DFT results

* monoclinic ScK<sub>2</sub>SbTe<sub>3</sub>S (Pm), ε_[001] = -1.2%, uniaxial: PBEsol cell volume per atom 30.7 Å³ per atom
* tetragonal Al<sub>2</sub>Cu<sub>2</sub>Ag (P4/mbm): PET-OMat-S (machine-learned potential) cell volume per atom 14.5 Å³ per atom
* Ti4GaGe (P-6m2): r2SCAN cell volume per atom 15.8 Å³ per atom
* SO3 (P21/c), -2% uniaxial strain along [001]: SevenNet-0+D3(BJ) (machine-learned potential) cell volume per atom 13.3 Å³ per atom; vs experiment: unstrained SO3 (P21/c): volume 13.78 Å³/atom (diffraction)
* orthorhombic Na<sub>6</sub>K<sub>3</sub>As<sub>2</sub>P (Immm), ε<sub>biax</sub> = +3% in the (010) plane: PBEsol cell volume per atom 25.0 Å³ per atom
* rhombohedral Ga<sub>4</sub>InP<sub>2</sub>As<sub>3</sub> (R3m): r2SCAN cell volume per atom 22.8 Å³ per atom
* triclinic C<sub>12</sub>H<sub>16</sub>NiO<sub>2</sub>S<sub>8</sub> (P-1): rVV10 cell volume per atom 12.1 Å³ per atom; vs experiment: volume 12.35 Å³/atom (150 K, diffraction)
* tetragonal CuRhLaSi<sub>2</sub> (I-4m2): r2SCAN cell volume per atom 17.4 Å³ per atom